First-principles data

Bi2Ba5OTe [P4/mmm] by r²SCAN → harmonic mean of the directional hole effective masses 0.232 m_0, isotropic shear modulus μ (Hill approximation) 19.39 GPa, Hill-averaged Young's modulus 48.63 GPa, C11 64.68 GPa, C12 19.69 GPa
PbSrCl2I2 [P-1] by r²SCAN+rVV10 → harmonic mean of the directional hole effective masses 1.940 m_0, isotropic shear modulus μ (Hill approximation) 8.14 GPa, Hill-averaged Young's modulus 21.80 GPa, Poisson's ratio from the Hill-averaged bulk and shear moduli 0.338, speed of sound (longitudinal, polycrystalline) 2.629 km/s
bismuth selenobromide (BiSeBr) [P3m1], two-dimensional crystal, 1 layer by r²SCAN+D3(BJ) → harmonic mean of the directional hole effective masses 0.929 m_0
CoK2O2F [P-3m1] by GGA-PBEsol (remark: doubtful) → harmonic mean of the directional hole effective masses 8.463 m_0
Sr2Li3NaO4 [Cm] by mTASK (remark: doubtful) → harmonic mean of the directional hole effective masses 2.284 m_0
Ga2TeS [R3m] by rev-vdW-DF2 → harmonic mean of the directional hole effective masses 0.365 m_0, isotropic shear modulus μ (Hill approximation) 15.90 GPa, Hill-averaged Young's modulus 39.94 GPa, C11 76.33 GPa, C12 20.28 GPa
Cu2Ga2TeS3 [C2] by r²SCAN → harmonic mean of the directional hole effective masses 0.345 m_0, highest phonon frequency at q = 0 for the cell used in the calculation 336.0 cm⁻¹, ΔH_mix relative to CuGaS2 (I-42d) and CuGaTe2 (I-42d) 41.87 meV atom⁻¹
Al3P2N [P-4m2] by TASK (remark: doubtful) → harmonic mean of the directional hole effective masses 0.565 m_0
La3Al15Ge5O37 [Cc] by r²SCAN (remark: doubtful: the cell isn't fully relaxed) → harmonic mean of the directional hole effective masses 3.625 m_0
Au3TeSe3Br [R3m] by r²SCAN → harmonic mean of the directional hole effective masses 1.028 m_0
titanium trisulfide (TiS3) [P21/m] by rev-vdW-DF2 (remark: doubtful: the gap is so narrow that the bands may be inverted) → harmonic mean of the directional hole effective masses 0.729 m_0; vs expt.: hole mass = 0.37 m_e (along a, nano-ARPES)
PtAgTlF6 [P312] by r²SCAN → harmonic mean of the directional hole effective masses 4.531 m_0, isotropic shear modulus μ (Hill approximation) 4.84 GPa, Hill-averaged Young's modulus 13.67 GPa, C11 50.68 GPa, C12 45.20 GPa
Rb5CuAs2 [R-3m] by GGA-PBEsol → harmonic mean of the directional hole effective masses 1.116 m_0
Ag2B2SSe3 [P1], P1 order with 50% unlike pairs by r²SCAN (remark: doubtful) → harmonic mean of the directional hole effective masses 0.433 m_0
ZnPb2MgSe4 [P-42m] by r²SCAN → harmonic mean of the directional hole effective masses 0.498 m_0
In3AlSi2S2 [C2] by GGA-PBEsol → harmonic mean of the directional hole effective masses 0.484 m_0, isotropic shear modulus μ (Hill approximation) 24.34 GPa, Hill-averaged Young's modulus 63.82 GPa, highest phonon frequency at q = 0 for the cell used in the calculation 431.4 cm⁻¹, ΔH_mix relative to Al2SiS (I-42d) and In2SiS (I-42d) -7.518 meV atom⁻¹, Poisson's ratio from the Hill-averaged bulk and shear moduli 0.311
Cd2Pb2S3Te [Pm] by optB88-vdW → harmonic mean of the directional hole effective masses 0.566 m_0
RbKCaH4 [I4mm] by TPSS (remark: doubtful) → harmonic mean of the directional hole effective masses 2.266 m_0
Rb2Ag2TiSe4 [C222] by optB88-vdW (remark: doubtful) → harmonic mean of the directional hole effective masses 0.773 m_0
ScTl5S4 [C2/m], sheet, 1 layer by DFT-LDA (remark: doubtful: the gap is so narrow that the bands may be inverted) → harmonic mean of the directional hole effective masses 0.272 m_0
Li2ZnGeS4 [Aem2] by GGA-PBEsol (remark: doubtful) → harmonic mean of the directional hole effective masses 0.656 m_0
Cd3SSeTe [Imm2] by mTASK → harmonic mean of the directional hole effective masses 0.359 m_0
KBa2BiO [P4/mmm] by r²SCAN → harmonic mean of the directional hole effective masses 0.244 m_0
WTiK2N4 [I-4] by WC → harmonic mean of the directional hole effective masses 0.864 m_0